DFT results

vdW-DF2 predicts that Pt2Al3 [P-3m1] has a ΔH_f of -1.00 eV atom⁻¹. Experimentally, Pt2Al3 (P-3m1) has a formation enthalpy of -475 kJ/mol (quoted from the de Boer and Pretorius compilations).
DFT-LDA gives Lu2MnCo2 [Immm] (remark: doubtful: it includes the strain energy of another functional's geometry) a ΔH_f of -0.20 eV atom⁻¹.
MS2 predicts that TiNbMoAl2 [P-1] (remark: doubtful: it includes the strain energy of another functional's geometry) has a ΔH_f of -0.25 eV atom⁻¹.
r2SCAN meta-GGA predicts that Na2Zn3F8 [C2/m] has a ΔH_f of -2.71 eV atom⁻¹.
GGA-PBEsol predicts that A15 Nb3Ge [Pm-3n] has a ΔH_f of -0.34 eV atom⁻¹.
r2SCAN+rVV10 gives YAgCuTe3 [P2_1/m] a ΔH_f of -0.65 eV atom⁻¹.
vdW-DF3-opt2 gives ordered YCuGe0.5Sn0.5 [P-6m2] a ΔH_f of -0.65 eV atom⁻¹.
r2SCAN+rVV10 gives Lu2Mg2Si2Te [R-3m] a ΔH_f of -0.74 eV atom⁻¹.
r2SCAN+U+rVV10 predicts that K3InCr2Cl9 [P-3m1] has a ΔH_f of -1.65 eV atom⁻¹.
r2SCAN+rVV10 gives Na4ThS4 [C2/m] a ΔH_f of -1.65 eV atom⁻¹.
r2SCAN+rVV10 gives delta3-MoN a ΔH_f of -0.59 eV atom⁻¹. In the lab, MoN (phase not stated) shows a formation enthalpy of -70 kJ/mol, or -0.363 eV/atom.
PBE+D3 predicts that sulvanite Cu3VS4 [P-43m] has a ΔH_f of -0.55 eV atom⁻¹.
rev-vdW-DF2 predicts that YRu2Li3 [P6/mmm] (remark: doubtful: it includes the strain energy of another functional's geometry) has a ΔH_f of 0.12 eV atom⁻¹.
r2SCAN+rVV10 predicts that Ag16Be8Sn8CTe32 [P1] (spin-restricted) has a ΔH_f of -0.11 eV atom⁻¹.
SOGGA gives ordered CoPTe0.25Se0.75 [Pc] a ΔH_f of -0.54 eV atom⁻¹.
BEEF-vdW predicts that Pt3Cu2 [P4/m] (remark: doubtful: it includes the strain energy of another functional's geometry) has a ΔH_f of -0.08 eV atom⁻¹.
AM05 gives Pu4CeCo3 [I4/mcm] (remark: doubtful: it includes the strain energy of another functional's geometry) a ΔH_f of -0.10 eV atom⁻¹.
r2SCAN meta-GGA gives Nb3Fe [P2_1/m] a ΔH_f of 0.13 eV atom⁻¹.
r2SCAN+U predicts that AlMo(BO3)2 [R-3] has a ΔH_f of -2.72 eV atom⁻¹.
r2SCAN+U gives ZnNiZrO5 [Pbam] a ΔH_f of -2.10 eV atom⁻¹.
MS2 gives monoclinic CrCl3 a ΔH_f of -1.42 eV atom⁻¹. In experiments on CrCl3 (C2/m), the formation enthalpy is -560 kJ/mol (monoclinic).
r2SCAN meta-GGA gives CsBrO3 [R3m] a ΔH_f of -0.69 eV atom⁻¹. Measurements on CsBrO3 (R3m) find a formation enthalpy of -374.5 kJ/mol (single crystal, 298 K).
r2SCAN meta-GGA gives kappa-phase Hf9Mo4Ge a ΔH_f of -0.23 eV atom⁻¹.
r2SCAN meta-GGA predicts that a disordered solid solution of Ce0.075Ti0.925O2 [Pbca] has a ΔH_f of -3.31 eV atom⁻¹.
r2SCAN+rVV10 predicts that CdIn2Po4 [I-4] has a ΔH_f of -0.30 eV atom⁻¹.
GGA-PBEsol gives chalcopyrite CdSnSb2 a ΔH_f of 0.01 eV atom⁻¹.
r2SCAN+rVV10 predicts that CuSO4·3H2O [Cc] has a ΔH_f of -1.17 eV atom⁻¹. Measurements on CuSO4·3H2O (Cc) find a formation enthalpy of -1682 kJ/mol for CuSO4(H2O)3, or -1.162 eV/atom (298 K).
GGA-PBEsol predicts that EuZnBi [P63/mmc] has a ΔH_f of -0.49 eV atom⁻¹.
MACE-MPA-0 (machine-learned potential) gives Ca2LaNbO6 [I4/m] a ΔH_f of -3.04 eV atom⁻¹.
r2SCAN meta-GGA predicts that Ti3AuN2 [P6_3/mmc] has a ΔH_f of -1.46 eV atom⁻¹.
HSEsol predicts that α-MnS [Fm-3m] has a ΔH_f of -1.20 eV atom⁻¹. When MnS (Fm-3m) is measured, the formation enthalpy is -49 kcal/mol, or -1.06 eV/atom (alabandite, 298 K).
r2SCAN+rVV10 gives Cs2Ag12Te7 [P-3] a ΔH_f of -0.29 eV atom⁻¹.